First-principles data

Formula	Space group	System	Functional	Result	lab value
zinc-blende aluminum phosphide	F$\bar{4}$3m, No. 216	-	r2SCAN+rVV10	D$_{calc}$ 2.35 g cm⁻³; formation energy with respect to competing phases -561 meV per atom; cohesive energy 4.37 eV per atom	density = 2.42 g/cm³ (zincblende, 298 K), cohesive energy = 4.2 eV per atom (zincblende)
ScMgAg	I4mm, No. 107	-	r²SCAN	calculated electronic band gap 0.00 eV	-
NaNCO	R3m, No. 160	at 2.5 GPa	GGA-PBEsol	conduction-band effective mass 0.63 mₑ	-
cesium niobate	Pbcm, No. 57	-	HSE	calculated smallest valence-to-conduction band separation at the same k-point 5.62 eV	-
YNiP	P6$_3$/mmc, No. 194	-	GGA-PBE	E$_{form}$ -1.25 eV per atom	-
Bi$_2$PdO$_4$	I4mm, No. 107	-	r2SCAN+rVV10	volume 15.6 Å³ per atom	Bi2PdO4 (I4cm): volume = 15.69 Å³/atom (diffraction)
CaIrSi$_3$	I4mm, No. 107	-	GGA-PBEsol	E$_{form}$ -0.68 eV per atom	-
VH$_2$BO$_5$	Cc, No. 9	-	r²SCAN	calculated smallest valence-to-conduction band separation at the same k-point 2.86 eV	-